Simulation summary

Pt5Ru in No. 65; r2SCAN meta-GGA; electronic density of states near the Fermi level (within about 0.2 eV) 1.492 states/eV per atom
BrEu2P in No. 166; r2SCAN meta-GGA (remark: doubtful: the average over energy may be far from the value at the Fermi level itself, and can even change the other way); electronic density of states near the Fermi level (within about 0.2 eV) 1.840 states/eV per atom
IrLuSn(10-10) surface in No. 189, 19.3 Å slab; GGA-PBEsol (remark: doubtful); electronic density of states near the Fermi level (within about 0.2 eV) 0.627 states/eV per atom
ordered Sn0.5Ge0.5AlP2 in No. 42; GGA-PBEsol; electronic density of states near the Fermi level (within about 0.2 eV) 0.145 states/eV per atom
V5Pd in Cmmm, -2.25% uniaxial strain along [001]; GGA-PBEsol; electronic density of states near the Fermi level (within about 0.2 eV) 0.866 states/eV per atom; E(ε) − E(0) 4.351 meV/atom; σ (uniaxial, tension positive) -5.125 GPa
AgSi3Sr in No. 107; r2SCAN-L; electronic density of states near the Fermi level (within about 0.2 eV) 0.225 states/eV per atom
D019 Fe3Sn in No. 194; HSE06 hybrid DFT; electronic density of states near the Fermi level (within about 0.2 eV) 0.315 states/eV per atom; spin polarization near E_F -23.82 %; maximum atom-resolved spin moment 3.077 Bohr magnetons [experimental value: ordered moment = 2.2 μB (for Fe, saturation magnetisation)]
ZrTaCoSi2 in I-4m2; rSCAN; electronic density of states near the Fermi level (within about 0.2 eV) 0.486 states/eV per atom; spin polarization near E_F 4.27 %; maximum atom-resolved spin moment 1.493 Bohr magnetons